DFT results

1. LiLaPbSi (space group Cmcm): r²SCAN computed Eg 0.0 eV
2. MgGeN2 (space group R-3m), +1.5% equibiaxial strain in (0001): PW91 computed Eg 2.0 eV [expt.: MgGeN2 (Pna21): band gap = 4.28 eV (film, optical transmittance)]
3. NbVCN (space group Pmm2), at the lattice parameters of TaNbCN: TPSS computed Eg 0.0 eV
4. CuNaTe (space group P4/nmm): r2SCAN+rVV10 computed Eg 1.2 eV
5. Bi2Zn4S (space group P4/mmm): WC computed Eg 0.0 eV
6. NbO2F (space group Cm): r²SCAN computed Eg 3.0 eV [expt.: NbO2F (ReO3 type, Pm-3m): optical gap = 3.1 eV (diffuse reflectance)]
7. BiTlO3 (space group R3c): r²SCAN computed Eg 2.0 eV
8. ordered Ga0.5Al0.5N (space group P4/mmm), -3% uniaxial deformation along [001], cell otherwise fixed: GW (G0W0 from PBE) computed Eg 2.0 eV